DFT results

| formula | symmetry | system | method | volume [Å³ per atom] | measured |
|---|---|---|---|---|---|
| Li₄Np₃Se₈ | R3̄m, #166 | - | r2SCAN+rVV10 | 25.8 | - |
| Sr₂Co₂GaGe | P4mm, #99 | - | PBEsol | 21.9 | - |
| FeAs2 | Pnnm | - | r2SCAN | 15.0 | volume 15.23 Å³/atom (diffraction) |
| BiCu2F8 | I222 | - | r2SCAN+U | 13.1 | - |
| BaMnTaN₃ | Fddd, #70 | - | r2SCAN | 14.7 | - |
| Na₃Li(SO₄)₂·6H₂O | R3c, #161 | - | r2SCAN+D3 | 9.3 | - |
| FeCoPd6 | P4/mmm | - | r2SCAN | 14.3 | - |
| AgMn₄S₈ | F4̄3m, #216 | - | r2SCAN | 19.1 | - |
| Mn₄Fe₂Sb₃ | P4̄m2, #115 | - | r2SCAN | 17.9 | - |
| Sr₂InGa | P2₁/m, #11 | - | r2SCAN | 33.4 | - |
| ZrV | P4/nmm | - | vdW-DF-cx | 17.6 | - |
| ScMnRh₆ | P4/mmm, #123 | - | r2SCAN | 14.3 | - |
| Ta₂CrMn₈Al | Cm, #8 | - | r2SCAN | 14.0 | - |
| Rb₂NaMoF₆ | Fm3̄m, #225 | - | r2SCAN+U | 16.0 | volume 16.08 Å³/atom (diffraction) |
| tetragonal Lu₂Ge₂O₇ | - | - | r2SCAN | 12.7 | volume 12.57 Å³/atom (diffraction) |
| Sc₃Ni₆Ga₂ | Im3̄m, #229 | - | r2SCAN | 14.2 | - |
| Y₂Rh₃Zn | P6₃/mmc, #194 | - | r2SCAN | 17.7 | - |
| CoNiCuAl₃ | P3m1, #156 | ε_biax = +0.8% in the (112̄0) plane | SevenNet-0 (machine-learned potential) | 12.3 | - |
| La₁₂Co₂Ir₅ | C2/m, #12 | - | r2SCAN | 29.0 | - |
| NaRuIrP₂ | I4̄m2, #119 | - | r2SCAN | 15.7 | - |
| Li₂Mg₃Si₂ | P4₂mc, #105 | - | r2SCANh | 18.4 | - |
| SrMg2PAs | P3m1 | - | WC | 23.7 | - |
| K2NaI3 | Immm | - | r2SCAN+rVV10 | 39.5 | - |
| Re₃MoS₄Te₄ | R3m, #160 | - | PBEsol | 21.0 | - |